Computed values

Calculations on hexagonal AlB2 (P6/mmm) with r²SCAN+D4 yield a volume of 8.4 Å³ per atom.

With r²SCAN+U, we obtain for monoclinic PuTcF7 (P21) a volume of 15.7 Å³ per atom.

Calculations on GaGeSi2N5 (P21/c) with r2SCAN yield a volume of 11.4 Å³ per atom.

Calculations on orthorhombic Pd6PtAg5 (Immm) with r2SCAN yield a volume of 15.8 Å³ per atom.

Calculations on V6MnCo (Cmmm) (-0.75% biaxial strain in the (010) plane) with PBEsol yield a volume of 11.9 Å³ per atom.

With r2SCAN, we obtain for trigonal Cu5Te4 (P3m1) a volume of 22.8 Å³ per atom.

Calculations on triclinic C18H12N4 (P-1) (at p = 1.5 GPa) with r²SCAN+D3(BJ)-ATM yield a volume of 9.6 Å³ per atom. Experimentally, C18H12N4 (P-1) at ambient pressure has a volume of 11.19 Å³/atom (295 K, diffraction).

Calculations on BaCa2MnPHF4 (R-3m) with r2SCAN yield a volume of 16.9 Å³ per atom.